DFT results

| crystal | symmetry | case | method | remark | result | expt. |
|---|---|---|---|---|---|---|
| hexagonal ZnTe | P63mc, No. 186 | - | HSE | - | calculated smallest direct gap 2.171 eV | ZnTe (F-43m): band gap = 2.39 eV (2 K) |
| trigonal Fe6MoTi2 | P-3m1, No. 164 | - | PBEsol+DMFT at 600 K with a fixed double counting | - | magnetic ions' share of the states at the poorer edge of the gap by DMFT, taken as 0 if there is no gap or a wide band sets it 0.00 % | - |
| trigonal K4SeSO6 | P3m1, No. 156 | -1% isotropic strain within the (0001) plane | GGA-PBEsol | - | volume 18.2 Å³/atom | - |
| tetragonal Fe4MnHf5 | P4/mmm, No. 123 | - | r²SCAN | - | calculated band gap 0.00 eV | - |
| monoclinic Al8Sb2Te9 | P21, No. 4 | - | derived from HSE06, and from the study of doping limits (r2SCAN+rVV10, against HSE06's band edges) | - | span between the two doping limits 0.63 eV | - |
| orthorhombic ScFeBa2O5 | Cmc21, No. 36 | - | r²SCAN | - | mean spins with what they induce (Fe) 4.83 μB | - |
| hexagonal Os3MnSc2 | P63/mmc, No. 194 | - | r²SCAN | - | energy of the cheapest swap of two unlike atoms -0.06 eV | - |
| AgAu8Ge2 | C2/m | - | r²SCAN | - | field gradient Vzz (Ag) 1.99 ×10²¹ V/m²; field gradient's asymmetry (Ag) 0.57; field gradient Vzz (Ge) -9.21 ×10²¹ V/m²; field gradient's asymmetry (Ge) 0.44; quadrupole coupling size (Ge) 43.7 MHz; highest NQR line (Ge) 7.16 MHz | - |
| tetragonal GaAg2O4(103) slab | I41/amd, No. 141 | - | r²SCAN | - | work function 5.81 eV | - |
| A15 PtNb3(210) slab | Pm-3n, No. 223 | - | r²SCAN | - | work function 4.10 eV | - |
| orthorhombic TiSc2N3 | Immm, No. 71 | - | GGA-PBEsol | - | density of states within about 0.2 eV of the Fermi level 0.230 states/eV per atom | - |
| BaSr3Ni | Pm-3m | - | r²SCAN | - | reflectance (450 nm) 53 %; reflectance (550 nm) 49 %; reflectance (633 nm) 48 %; reflectance (650 nm) 49 % | - |
| Sc2InS4 | Fd-3m | - | r²SCAN | - | highest phonon frequency 335 cm-1; mean phonon frequency 201 cm-1; Debye temperature of the mean phonon frequency 387 K; widest phonon gap 7 cm-1; zero point energy 37.5 meV/atom; isochoric specific heat at 298 K 0.480 J/(g K) | - |
| ScAu | Pnma | - | r²SCAN | - | width of hyperbolic range 0.00 eV; mean interband ε2 from 800 to 2500 nm 36 | - |
| monoclinic UPbNa2Te4 | P2/m, No. 10 | - | r2SCAN+rVV10 | - | sizes of spin moments (with spin-orbit coupling, U) 2.04 μB | - |
| tetragonal Fe2B | I4/mcm, No. 140 | oxygen at the boron position, 12.5% O-doped | r²SCAN | - | lattice constant a 5.093 Å; lattice constant c 4.321 Å; mean distance from the doped site to its 10 nearest neighbours 2.247 Å; change in volume per atom 2.161 % | - |
| zinc-blende SiGe | F-43m | Ge vacancy, an ordered alloy | HSE | v_Ge(0) can rearrange into a lower defect | net spin moment (charge 0) 0 μB | - |
| monoclinic Ga2Na2O3 | C2/m, No. 12 | - | r²SCAN | - | distance to the next valence band 0.11 eV | - |
| anti-ReO3 Cu3N | - | r2SCAN-optimized structure | HLE17 | - | calculated least direct gap 1.63 eV | Cu3N (Pm-3m): smallest direct gap = 1.77 eV (direct Tauc gap, N-rich film sputtered in N2+Ar at 3.5 Pa, surface oxidised, transmission) |
| tetragonal Hg2Cs3Cl2F5 | I4/mmm, No. 139 | - | r2SCAN+rVV10 | - | volume 23.1 Å³/atom | - |
| amorphous Al66Ge25Ti9 oxide | - | - | r²SCAN | a learned potential made the glass | static dielectric constant 9.650 | - |
| trigonal NbHfLaO6 | P-31c, No. 163 | +0.5% isotropic strain within the (0001) plane | r2SCAN+D3(BJ)-ATM | - | lowest optical phonon at the zone centre (negative if imaginary) 66.77 cm⁻¹; mean electronic relative permittivity 4.328; long-wavelength refractive index (mean over directions) 2.080; birefringence (extraordinary less ordinary index) -0.189 | - |
| Hf4BSe5 | C2/m | - | r²SCAN | - | volume 21.4 Å³/atom | - |
| MgAl2Ge2 | P-3m1 | - | r²SCAN | - | permittivity at 633 nm (ε1) 29; permittivity at 633 nm (ε2) 7.1 | - |